Formula  Symmetry  Case  experimental value  Method  Remark  Result
KGeBrF2  P21/m  -  -  r2SCAN+rVV10  -  mean Bader basin volume (K) 20.6 Å³; mean Bader basin volume (Ge) 20.1 Å³; mean Bader basin volume (Br) 38.7 Å³; mean Bader basin volume (F) 16.8 Å³
CuZnF6  R-3  at 300 K  -  r2SCAN  metallic, and in good metals electrons carry most of the heat; the lattice part leaves out scattering by electrons, so may be too high  lattice thermal conductivity 5.8 W/(m K); isotopically pure lattice thermal conductivity 5.8 W/(m K); lattice thermal conductivity in 100 nm grains 4.5 W/(m K); lattice thermal diffusivity 1.9 mm²/s; isochoric heat capacity 3.02 MJ/(m³ K); heat capacity weighted anharmonic linewidth percent of frequency 3.3
ordered K0.5Na2.5PO4  P21  -  -  r2SCAN  -  volume 14 Å³ per atom
PbSbNO2  Ima2  -  -  r2SCAN  -  calculated smallest direct gap 0.891 eV
SnCo  P213  -  -  r2SCAN  -  net moment 0.5 μB per atom
Sc2Ti6N  P-3m1  -  -  HSE06  doubtful: the average over energy may be far from the value at the Fermi level itself, and can even change the other way  density of states within about 0.2 eV of the Fermi level 0.546 states/eV per atom
Y(0001) on Y-ended YB2(11−21) (aluminium diboride structure)  -  -  -  r2SCAN+rVV10  -  work of separation 1.96 J/m²; work of adhesion (at most twice the metal's surface energy) 1.96 J/m²; contact angle 51 degrees; spacing 1.93 Å
Bi17W3O33  P1  -  -  r2SCAN+U shifted to the HSE06 gap  -  calculated onset above band gap 0.30 eV; direct absorption at 589 nm 7.0 per μm; efficiency of an ideal solar cell 0.5 μm thick by direct absorption 27.2 %
ordered NaIn0.5Ga0.5Ge2N4  P1  -  -  r2SCAN+rVV10  -  volume 12 Å³ per atom
Sr23Ca8GaO32  P4/mmm  -  -  r2SCAN0  -  density 4.72 g/cm³
Ga4MnBeSe8  P-4  -  -  r2SCAN  -  mean Bader charge (Be) 1.63 e; mean Bader charge (Mn) 1.11 e; mean Bader charge (Ga) 1.08 e; mean Bader charge (Se) -0.88 e
Zn6Nb7  R-3m  -  -  r2SCAN  -  interband ε2 (3 eV) 18; interband ε2 (5 eV) 8.0
ordered Hf0.5Zr0.5Au2  P4/mmm  -  -  r2SCAN  -  energy of formation -0.6 eV per atom
Cu2KCs2Cl6  C2/m  -  -  r2SCAN+U+rVV10  -  site moments (Cu) 0.31 μB
Nb3LaO9  C2  -  Nb3LaO9 (perovskite): band gap 3.22 eV  HSE06  -  calculated band gap 3.5 eV
Ga2CuLi4SbS8  Pmn21  -  -  an optimally tuned hybrid (PBE-based)  -  tuned share of exact exchange at short range 35.0 %; spread of the Wannier function that it's tuned on 1.81 Å²
Rb2CuClF3  Aea2  -  -  r2SCAN+U  -  Curie temperature 7.3 K; mean field temperature 18 K; Curie Weiss temperature 18 K; magnon bandwidth 19 meV
La2Zr2O7  Fd-3m  -  volume 14.35 Å³/atom (diffraction)  r2SCAN, at 300 K with vibrations  -  volume 15 Å³ per atom
C7H5NO5  P-1  -  -  LDA  doubtful: it includes the strain energy of another functional's geometry  energy of formation -0.6 eV per atom
Zn4RuY  F-43m  -  -  PBEsol  -  volume 15 Å³ per atom
NbZn3–ZnO (000-1) interface  -  -  -  r2SCAN  -  interface energy 0.71 J/m²
C14H10BrNO2  Cc  -  -  r2SCAN+rVV10  -  mean Bader charge (C) 0.18 e; mean Bader charge (H) 0.12 e; mean Bader charge (O) -1.17 e; mean Bader charge (N) -1.28 e; mean Bader charge (Br) -0.09 e
Al3Li2KSi2O10  C2  -  -  r2SCAN  -  density 2.40 g/cm³; energy above competing phases 67 meV/atom; cohesive energy 5.87 eV/atom
PdTa3N  Cmcm  -  -  r2SCAN  -  elastic constant (C11) 372 GPa; elastic constant (C12) 208 GPa; elastic constant (C13) 201 GPa; elastic constant (C22) 371 GPa; elastic constant (C23) 166 GPa; elastic constant (C33) 410 GPa